Simulation summary

Crystal  Space group  System  Theory  Remark  Result  experiment
Ba2TaWO6  Fm-3m  -  DFT-HSE06  -  calculated minimum direct band gap 1.36 eV  -
K2ZrCl2I4  C2/m  -  DFT-HSE06  doubtful  effective mass of electrons 1.28 mₑ  -
FeCo4Ni3B4  Amm2  Mn substitutional on Co (Mn_Co) (next to 4 B, 2 Co and 9 Ni), 1 of 12 replaced  r2SCAN+rVV10  doubtful: it includes the strain energy of another functional's geometry  ΔE_sub -0.44 eV  -
Cu2In  Cmcm  ε_biax = +1% in the (001) plane  r2SCAN+D3(BJ)-ATM  -  density of states N(E) averaged over approximately EF ± 0.2 eV 0.266 states/eV per atom; E_strain 0.892 meV/atom; average in-plane normal stress (+ tensile, − compressive) 0.989 GPa  -
Cs2Ce2PuSe6  C2/m  -  r2SCAN+rVV10  -  EFG tensor eigenvalue Vzz for Cs -10.2 ×10²¹ V/m²; ηQ(Cs) 0.03; size of the Cs NMR quadrupolar coupling CQ 0.846 MHz; highest pure quadrupole resonance frequency of cesium 0.181 MHz  -
NbPtS2Se2  Pm  sheet, 2 layers  rVV10  -  density of states N(E) averaged over approximately EF ± 0.2 eV 0.583 states/eV per atom  -
YCu2Au4  I4/mmm  -  DFT-r2SCAN  -  D(EF) with spin-orbit interaction 0.46 per eV per atom  -
BaZn4O5  Cmc21  -  DFT-r2SCAN  -  net spin moment 0.00 μB per atom  -
low quartz (silicon dioxide)  -  As–O defect pair (As_Si–O_i)  DFT-r2SCAN  -  association energy for As_Si^{+} + O_i^{0} ⇌ (As_Si-O_i)^{+} (energy released on pairing) 0.12 eV; association energy for As_Si^{+} + O_i^{-} ⇌ (As_Si-O_i)^{0} (energy released on pairing) 1.97 eV; association energy for As_Si^{0} + O_i^{-} ⇌ (As_Si-O_i)^{-} (energy released on pairing) 3.30 eV  -
D019 MoIr3  -  -  PBEsol+SOC  -  density of states N(E) averaged over approximately EF ± 0.2 eV 0.615 states/eV per atom  -
C2/m Ni3Sn4(001) on P21/m ZrS3(001)  -  -  r2SCAN+rVV10 with HSE06 band edges  this method failed a lab check: a barrier's change between two metals on one substrate  n-type barrier height 0.33 eV; p-type barrier height 1.63 eV  -
antiperovskite Li3TeH  -  -  DFT-r2SCAN  -  unit-cell parameter a 4.181 Å; mass per unit volume 3.395 g/cm^3; mean nearest-neighbour distance 2.264 Å  a = 4.222 Å (cubic antiperovskite, 300 K, powder XRD)
AgPdCrO4  Imma  evaluated at temperature T = 600 K  r2SCAN+U  -  lattice thermal conductivity κL in the a direction 3.4 W/m-K; lattice thermal conductivity along [010] 3.8 W/m-K; κL,c 2.9 W/m-K  -
BiTiS2  P2/c  -  DFT-r2SCAN  -  n(S 3p) per atom summed over filled states 4.6; EF-referenced center of mass of the occupied S 3p partial DOS -4.03 eV  -
PtSbAs  Pbca  -  the study of doping limits (r2SCAN+rVV10, against HSE06's band edges)  -  EC − EF at the n-type doping limit -1.00 eV; p-type doping limit relative to the valence band maximum -1.22 eV  -
HfMoTc2  Fm-3m  -  DFT-r2SCAN  -  atomic volume 15.9 A^3/atom  -
UCuP2  I4/mmm  ε_biax = +1.5% in the (001) plane  DFT-r2SCAN  -  net spin moment 0.49 μB per atom  UCuP2 (I4/mmm): net moment = 0.245 μB/atom (by magnetic measurements, on a single crystal)
Sn6Bi3Sb  R3m  -  r2SCAN+rVV10  -  K0 50 GPa  -
IrZn2  P4/mmm  -  DFT-r2SCAN  -  ħω_p 6.57 eV; root mean square (RMS) electron velocity on the Fermi surface 9.53 ×10⁵ m/s; λ × ρ0 11.2 ×10⁻¹⁶ Ω m²; ωp,min 5.22 eV; ωp,max 7.15 eV; resistivity × MFP along the best axis 9.68 ×10⁻¹⁶ Ω m²  -
WCrB  Pmma  -  DFT-r2SCAN  -  mean Bader atomic volume of tungsten 13.7 Å3; mean Bader atomic volume of chromium 9.5 Å3; mean Bader atomic volume of boron 9.0 Å3  -
ZnMnSiO4  Cmcm  -  r2SCAN+U  -  distance to the convex hull 28 meV/atom; mass per unit volume 4.60 g/cm^3  -
Tl3(B12H12)Cl  R-3m  -  DFT-HSE06  -  calculated electronic band gap 4.97 eV  -
Bi2AuO5  P4/ncc  -  DFT-r2SCAN  -  optical dielectric constant (real part, 633 nm) 5.8; Im(ε) at 633 nm 2.7  -
Ag2PbS3  Cmc21  -  AM05  doubtful: it includes the strain energy of another functional's geometry  formation energy -0.03 eV per atom  -